Crystal & Symmetry & Theory & Remark & Result & experimental value \\
\hline
titanite-type CaSi$_{2}$O$_{5}$ & C2/c & DFT (PBE) & - & formation energy -2.83 eV/atom & CaSi2O5 (P-1): formation enthalpy -2483 kJ/mol (by high-temperature oxide melt calorimetry) \\
SrSb$_{6}$S$_{8}$I$_{4}$ & P$\bar{1}$ & r2SCAN+rVV10 & - & mean Bader charge (Sr) 1.59 e; mean Bader charge (Sb) 1.22 e; mean Bader charge (S) -0.89 e; mean Bader charge (I) -0.46 e & - \\
Pt9Cu2Au & P4/mmm & r2SCAN meta-GGA & - & mean interband ε2 from 800 to 2500 nm 61 & - \\
Ca$_{2}$Fe$_{7}$O$_{11}$ & C2/m & HSE06 hybrid DFT & - & calculated band gap 1.05 eV & - \\
Cu(111) on a Mo$_{2}$C(111) substrate & - & r2SCAN+rVV10 & - & work of separation 3.08 J/m²; work of adhesion (at most twice the metal's surface energy) 3.08 J/m²; contact angle 49 degrees; spacing 1.32 Å & Cu on Mo2C: work of adhesion 2.5 J/m² (1373 K, liquid metal, nonreactive, contact angle) \\
amorphous 34.2La$_{2}$O$_{3}$-55SiO$_{2}$-10.7MgO (mol%) & - & r2SCAN meta-GGA & a learned potential made the glass & calculated gap with tail states 4.502 eV & - \\
LaGdO$_{2}$I$_{2}$ & P4mm & r2SCAN+rVV10 & - & distance to the next valence band of its spin 0.00 eV & - \\
SrTe(211) surface & I$\bar{4}$3m & r2SCAN+rVV10 & - & surface energy 0.48 J/m2 & - \\